{"formula": "PdO2F2", "sg": "P-1, no. 2", "case": "at 2 GPa", "xc": "DD-RSH-CAM", "computed smallest valence-to-conduction band gap at the same k-point [eV]": 3.229}
{"formula": "tungstia", "sg": "P-421m, no. 113", "xc": "r2SCAN", "computed smallest valence-to-conduction band gap at the same k-point [eV]": 1.631, "experimental value": "WO3 (P21/c): smallest direct gap 3.5 eV (direct optical gap, photoelectrochemical)"}
{"formula": "Na2PdH6", "sg": "Fm-3m, no. 225", "case": "+2% uniaxial strain along [001]", "xc": "r2SCAN+D3(BJ)", "computed smallest valence-to-conduction band gap at the same k-point [eV]": 3.964}
{"formula": "Tl2HgSiSe4", "sg": "I-42m, no. 121", "case": "at 2 GPa", "xc": "HSE06", "computed smallest valence-to-conduction band gap at the same k-point [eV]": 1.262}
{"formula": "AgZnVSO3", "sg": "P1, no. 1", "xc": "TASK", "computed smallest valence-to-conduction band gap at the same k-point [eV]": 1.811}
{"formula": "α-cristobalite silicon(IV) oxide", "sg": "P41212, no. 92", "case": "+2% uniaxial strain along [001]", "xc": "TPSS", "computed smallest valence-to-conduction band gap at the same k-point [eV]": 6.013, "experimental value": "unstrained SiO2 (P42/mnm): optical gap 8.75 eV (single crystal, 290 K, optical absorption threshold)"}
{"formula": "Rb2AgBiCl6", "sg": "Fm-3m", "xc": "PBEsol", "computed smallest valence-to-conduction band gap at the same k-point [eV]": 2.670}
{"formula": "CdGaAsSe", "sg": "R3m, no. 160", "case": "on the lattice of CdGaSbSe", "xc": "M06-SX", "computed smallest valence-to-conduction band gap at the same k-point [eV]": 0.289}
{"formula": "Rb3Cs3Cd6AsP5", "sg": "P31m, no. 157", "case": "-2.25% uniaxial strain along [1-100]", "xc": "revPBE0", "computed smallest valence-to-conduction band gap at the same k-point [eV]": 1.474}
{"formula": "ordered InSe0.5S0.5", "sg": "Pmn21, no. 31", "xc": "DD-r2SCANH", "computed smallest valence-to-conduction band gap at the same k-point [eV]": 2.472}
{"formula": "BaBi2O4", "sg": "C2/m, no. 12", "case": "at 1.5 GPa", "xc": "r2SCAN+D3(BJ)", "computed smallest valence-to-conduction band gap at the same k-point [eV]": 3.029}
{"formula": "arsenic", "sg": "P-3m1, no. 164", "case": "freestanding sheet, 4 layers", "xc": "HSE06+D3(BJ)", "computed smallest valence-to-conduction band gap at the same k-point [eV]": 1.572, "experimental value": "bulk As (Cmce): band gap 0.29 eV (quoted from a scanning tunnelling study)"}
{"formula": "SrPb2Te3", "sg": "P-3m1, no. 164", "xc": "HSE06", "computed smallest valence-to-conduction band gap at the same k-point [eV]": 1.714, "hole effective mass mh* harmonically averaged over directions [m₀]": 0.262, "polycrystalline shear modulus in the Voigt-Reuss-Hill approximation [GPa]": 23.49, "Hill Young's modulus EH [GPa]": 58.74, "elastic constant C11 [GPa]": 68.39, "elastic constant C12 [GPa]": 18.66}
{"formula": "SrAl2TiO6", "sg": "C2/c, no. 15", "case": "(010) face, 11.0 Å film", "xc": "AM05", "computed smallest valence-to-conduction band gap at the same k-point [eV]": 2.594}
{"formula": "Sn3Pt2S10", "sg": "P-3m1, no. 164", "xc": "rev-vdW-DF2", "computed smallest valence-to-conduction band gap at the same k-point [eV]": 1.159}
{"formula": "ordered BaPdTe0.75Se0.25", "sg": "Imm2, no. 44", "case": "+3% biaxial strain in the (010) plane", "xc": "HSE06", "computed smallest valence-to-conduction band gap at the same k-point [eV]": 0.548, "ΔE vs. the undeformed cell [meV/atom]": 20.30, "half-trace of the in-plane stress tensor (compression negative) [GPa]": 3.610}
{"formula": "AuInTe2", "sg": "I-42m, no. 121", "xc": "HSEsol", "computed smallest valence-to-conduction band gap at the same k-point [eV]": 1.814, "hole effective mass mh* harmonically averaged over directions [m₀]": 0.435}
{"formula": "pyrochlore calcium pyrotantalate", "case": "+1.6% uniaxial strain along [111], other dimensions held", "xc": "r2SCAN", "computed smallest valence-to-conduction band gap at the same k-point [eV]": 2.683}
{"formula": "Cd5BeSe4Te2", "sg": "P3m1", "xc": "TPSSh", "computed smallest valence-to-conduction band gap at the same k-point [eV]": 0.925}
{"formula": "CaMg2Al2Se6", "sg": "P1", "xc": "r2SCAN+D3(BJ)", "computed smallest valence-to-conduction band gap at the same k-point [eV]": 2.500}
{"formula": "ordered SrSe0.5Te0.5", "sg": "R-3m, no. 166", "xc": "r2SCANh", "computed smallest valence-to-conduction band gap at the same k-point [eV]": 3.298}
{"formula": "KLiCrO4", "sg": "I-4, no. 82", "case": "(100) face, 5.5 Å film", "xc": "HSE06", "computed smallest valence-to-conduction band gap at the same k-point [eV]": 4.779}
{"formula": "cadmium diarsenate", "sg": "P-1, no. 2", "xc": "HSE06", "computed smallest valence-to-conduction band gap at the same k-point [eV]": 3.937, "median optical transition energy E_med [eV]": 11.15}
{"formula": "calcium zinc oxysulfide", "sg": "P63mc, no. 186", "xc": "HSE06", "computed smallest valence-to-conduction band gap at the same k-point [eV]": 4.068, "experimental value": "band gap 3.7 eV (experimental value quoted from Sambrook et al. 2007)"}
{"formula": "VS2H", "sg": "R3m, no. 160", "case": "+3% uniaxial strain along [1-100], other dimensions held", "xc": "B1WC", "computed smallest valence-to-conduction band gap at the same k-point [eV]": 2.913}
{"formula": "C4H4Cl2", "sg": "P-1, no. 2", "xc": "GW (G0W0 from HSE06)", "computed smallest valence-to-conduction band gap at the same k-point [eV]": 5.959}
{"formula": "CH3SiNO", "sg": "Pnma, no. 62", "case": "-2% biaxial strain in the (001) plane", "xc": "HSE06+D3", "computed smallest valence-to-conduction band gap at the same k-point [eV]": 7.203, "ΔE vs. the undeformed cell [meV/atom]": 0.721, "half-trace of the in-plane stress tensor (compression negative) [GPa]": -0.287}
{"formula": "MgCd4SSe4", "sg": "R3m", "case": "on the lattice of MgZn4SSe4", "xc": "HSE06", "computed smallest valence-to-conduction band gap at the same k-point [eV]": 2.244}
{"formula": "HfZrPtS6", "sg": "P3m1", "xc": "HSE06", "computed smallest valence-to-conduction band gap at the same k-point [eV]": 2.059}
{"formula": "CsHgTlCl6", "sg": "P312", "case": "+3% uniaxial strain along [11-20]", "xc": "r2SCAN", "computed smallest valence-to-conduction band gap at the same k-point [eV]": 2.466}
{"formula": "27R-carborundum", "sg": "R3m, no. 160", "case": "-3% uniaxial strain along [1-100]", "xc": "SOGGA", "computed smallest valence-to-conduction band gap at the same k-point [eV]": 2.887, "experimental value": "unstrained SiC (3C, F-43m): smallest direct gap 6.0 eV (298 K)"}
{"formula": "Zr2N2O", "sg": "I4/mmm", "case": "+2% biaxial strain in the (100) plane", "xc": "DSH", "computed smallest valence-to-conduction band gap at the same k-point [eV]": 3.626}